Computed values

Formula & Symmetry & System & Functional & Remark & Static dielectric constant & observed \\
\hline
bixbyite indium(III) oxide & Ia$\bar{3}$, no. 206 & - & r²SCAN+rVV10 & - & 10.3 & - \\
YVO4 & I41/amd & - & revPBE & - & 13.4 & static permittivity = 9.9 (polycrystal, microwave dielectric measurement) \\
Cs$_{2}$KRbTe$_{2}$ & P$\bar{4}$m2, no. 115 & - & DFT-PBEsol & - & 6.4 & - \\
Mg$_{2}$GeSe$_{4}$ & I$\bar{4}$2m, no. 121 & - & DFT (LDA) & - & 8.4 & - \\
orthorhombic BaSi2 & Pnma & -0.8% biaxial strain in the (010) plane & DFT (r2SCAN) & doubtful & 17.3 & - \\
Be2ZnSe3 & Cc & - & DFT-PBEsol & - & 8.7 & - \\
Sr$_{3}$ZnPtO$_{6}$ & R$\bar{3}$c, no. 167 & - & DFT (r2SCAN) & - & 13.1 & - \\
calcium pyrovanadate & P$\bar{1}$, no. 2 & - & DFT-PBEsol & - & 14.5 & - \\
Re$_{2}$O$_{5}$(SO$_{4}$)$_{2}$ & Pba2, no. 32 & - & r²SCAN and r²SCAN+rVV10 & - & 8.6 & - \\
DyAsTe & Pnma & - & DFT (r2SCAN) & - & 24.8 & - \\
double perovskite Ba$_{2}$DySbO$_{6}$ & - & - & DFT (r2SCAN) & - & 21.8 & static permittivity = 17 (polycrystal, 97% dense, dielectric measurement at 3 MHz) \\
Mg$_{2}$CdZnO$_{4}$ & Cm, no. 8 & (001) plane strained biaxially by -0.5% & DFT (r2SCAN) & - & 7.6 & - \\
Dy3CuGeS7 & P63 & - & DFT (r2SCAN) & - & 15.1 & - \\
Ca$_{3}$PBr$_{3}$ & Pm$\bar{3}$m, no. 221 & -1.5% axial strain in the [001] direction & DFT (LDA) & doubtful & 11.4 & - \\
Ra4BiP3H4 & R3m & - & DFT (r2SCAN) & doubtful & 16.1 & - \\
columbite calcium metaniobate & - & - & DFT (LDA) & - & 18.8 & static permittivity = 22.8 (298 K, component 11, at 5-500 kHz) \\
BaMo2O2(P2O7)2 & P21/c & - & r²SCAN+U and HSE06 & - & 10.0 & - \\
LiCa$_{2}$AgBr$_{6}$ & R3, no. 146 & same cell size and shape as LiCa$_{2}$AgCl$_{6}$ & DFT (r2SCAN) & - & 6.7 & - \\
TiWO$_{4}$ & P2/m, no. 10 & - & r²SCAN+U and PBEsol+U & - & 60.0 & - \\
BaBi$_{2}$ZrO$_{6}$ & R$\bar{3}$, no. 148 & under 3 GPa & DFT (r2SCAN) & - & 56.6 & - \\
CsKLi$_{2}$ZrTe$_{4}$ & P2, no. 3 & - & DFT (r2SCAN) & - & 10.9 & - \\
LiMnO(PO$_{4}$) & P$\bar{1}$, no. 2 & - & r²SCAN+U and HSE06 & - & 16.2 & - \\
NASICON-type KZr$_{2}$(AsO$_{4}$)$_{3}$ & - & - & DFT (r2SCAN) & - & 10.3 & - \\
Cs$_{6}$Au$_{4}$BrCl & I4/mmm, no. 139 & - & DFT-PBEsol & - & 9.1 & - \\
Zr$_{2}$NiRuBi$_{2}$ & I$\bar{4}$2d, no. 122 & - & DFT (r2SCAN) & - & 27.8 & - \\
Rb7GdFe6O2(PO4)8 & P-1 & - & r²SCAN+U and HSE06 & - & 11.7 & - \\
Sr$_{2}$OI$_{2}$ & Ibam, no. 72 & - & r²SCAN and r²SCAN+rVV10 & - & 9.2 & - \\
Ba2Bi2O7 & Imma & - & DFT (r2SCAN) & - & 18.4 & - \\
CrAsTe & P2$_{1}$3, no. 198 & - & r²SCAN and PBEsol+U & - & 22.9 & - \\
kutnahorite (CaMn(CO$_{3}$)$_{2}$) & - & - & r²SCAN+U and HSE06 & - & 8.7 & - \\
T′-Nd2CuO4 & I4/mmm & - & r²SCAN, with HSE06's ε∞ & - & 16.3 & static permittivity = 19.3 (single crystal, in the basal plane, 300 K, infrared reflectance) \\
CsNaPH & P3m1 & at 3 GPa & DFT-PBEsol & - & 9.3 & - \\